Computed values

Within DFT-HSE06, Ra2LuSbO6 (space group Fm-3m) is found to have a total magnetic moment per atom of 0.00 μB/atom. Within anisotropic Eliashberg theory in PBEsol, ScTiBe2Ge2 (space group P63/mmc) is found to have a T_c obtained by solving the anisotropic Eliashberg equations of 0.0 K. Within DFT-HSE06, KGaS2 (space group I-42d) is found to have a calculated minimum direct band gap of 3.71 eV. Within PET-MAD-S 1.6 (machine-learned potential), layered perovskite K2MgF4 is found to have a V/N of 14.7 Å3/atom. CuMn3Ge4O12 (space group Immm) was studied in DFT-r2SCAN, where its maximum on-site magnetic moment equals 4.23 μB and its spontaneous magnetization equals 0.24 T. BeTe (space group F-43m) (+2% uniaxial strain along [111], other dimensions held) was studied in mBJ, where its electron effective mass m* equals 0.41 m0. Ba3LuSb2O9 (space group I4/mmm) was studied in DFT-r2SCAN, where its ΔH_f equals -2.70 eV atom⁻¹. PbTaF7 (space group P-1) was studied in DFT-r2SCAN, where its calculated energy gap equals 5.53 eV. Li2RuSi3 (space group R3m) was studied in DFT-r2SCAN, where its V/N equals 14.3 Å3/atom. Within DFT (LDA), wurtzite CdSe (space group P63mc) (external pressure of 3 GPa) is found to have a V/N of 26.3 Å3/atom. As measured, CdSe (P63mc) at ambient pressure has a volume of 28.05 Å³/atom (diffraction). NaAl5Ge (space group Amm2) was studied in r²SCAN+rVV10, where its V/N equals 18.8 Å3/atom. Within DFT-r2SCAN, a WMo2(110) slab (space group I4/mmm) (11.1 Å thick film) is found to have an electron work function of 4.57 eV. Within DFT (LDA), a sheet of GeBi2Te4 (space group R3m) (1 layer) is found to have a cleaving energy of 0.33 J/m². BaTi6S8 (space group P-6) was studied in DFT-r2SCAN, where its maximum on-site magnetic moment equals 0.52 μB, its spontaneous magnetization equals 0.01 T, its magnitude of the spin polarisation P at the Fermi energy equals 28 % and its energetic preference for ferromagnetism over the lowest-lying alternative ordering equals -3 meV per magnetic atom. La2EuMg3 (space group P-3m1) was studied in DFT-r2SCAN, where its total magnetic moment per atom equals 0.00 μB/atom. Within DFT-r2SCAN, LiMg2Zr (space group P-6m2) is found to have a calculated density of 2.80 g/cm^3, a signed distance to the hull of all other phases (positive above) of 84 meV/atom, an E_coh of 2.63 eV atom⁻¹ and a density of states at the Fermi level of 0.60 per eV per atom. Within DFT-r2SCAN, K2MnAsF (space group P4/nmm) is found to have a calculated density of 3.21 g/cm^3, a signed distance to the hull of all other phases (positive above) of 49 meV/atom and an E_coh of 3.27 eV atom⁻¹. Within DFT (LDA), substitutional C on the N site (C_{N}) (site 4 of 6) in Sc3Ga2AlN6 (space group Cm) (sublattice concentration 1/18) is found to have a M_tot per cell of 0.933 μB and a largest local spin magnetic moment μ_spin of 0.352 μB. Within r²SCAN+rVV10, BaGaGe (space group P63/mmc) is found to have a total magnetic moment per atom of 0.00 μB/atom. Within DFT-PBEsol, Li2Mo3Ir15 (space group C2/m) is found to have a total magnetic moment per atom of 0.00 μB/atom. a Hf3Zr(11-20) slab (space group P-6m2) (9.6 Å thick film) was studied in DFT-PBE, where its electron work function equals 3.19 eV. A sheet of LaOI (space group P4/nmm) (2 layers) was studied in DFT (LDA), where its cleaving energy equals 0.16 J/m². RaRhO3 (space group P63/mmc) was studied in DFT-r2SCAN (remark: the magnetic order is undecided), where its maximum on-site magnetic moment equals 0.23 μB, its spontaneous magnetization equals 0.08 T, its magnitude of the spin polarisation P at the Fermi energy equals 60 % and its energetic preference for ferromagnetism over the lowest-lying alternative ordering equals 2 meV per magnetic atom. In3AlAs4 (space group P-4m2) (on the lattice of In3AlP4) was studied in DFT-PBE, where its calculated E_g^dir equals 0.589 eV. Within DFT (LDA), α-GeTe (space group R3m) (+2% biaxial strain in the (11-20) plane) is found to have a softest optical mode frequency at q = 0 (negative if unstable) of 73.52 cm-1. fluorite-type CoSi2 (space group Fm-3m) (external pressure of 15 GPa) was studied in GFN1-xTB (tight binding), where its softest optical mode frequency at q = 0 (negative if unstable) equals 381.5 cm-1. Within an independent-particle absorption spectrum (r²SCAN+rVV10, shifted to HSE06's gap), Rb2PtI2Br4 (space group I4/mmm) (gap: HSE06, wavelength: 589, thickness: 500) is found to have a calculated absorption onset relative to the band gap of 0.74 eV, a polarization anisotropy of the absorption onset of 0.01 eV, an absorption coefficient at 589 nm of 0.52 per μm and a theoretical maximum solar cell efficiency for a film 500 nm thick of 12.0 %. Within DFT-r2SCAN, Ti4C3N (space group Cmmm) is found to have a V/N of 9.9 Å3/atom. MgCoMnF6 (space group Pnc2) was studied in r²SCAN+U, where its total magnetic moment per atom equals 0.00 μB/atom. Within DFT-r2SCAN, CdIn2S4 (space group I-4) is found to have a V/N of 26.2 Å3/atom. In experiments on CdIn2S4 (Fd-3m), the volume is 22.48 Å³/atom (diffraction). Within DFT-r2SCAN, CaMg2Ni7B2 (space group R-3m) is found to have a calculated density of 5.96 g/cm^3, a signed distance to the hull of all other phases (positive above) of -10 meV/atom, an E_coh of 4.52 eV atom⁻¹ and a density of states at the Fermi level of 0.40 per eV per atom. CaIn2N2 (space group P63/mmc) was studied in DFT-r2SCAN, where its calculated density equals 6.07 g/cm^3 and its signed distance to the hull of all other phases (positive above) equals -121 meV/atom.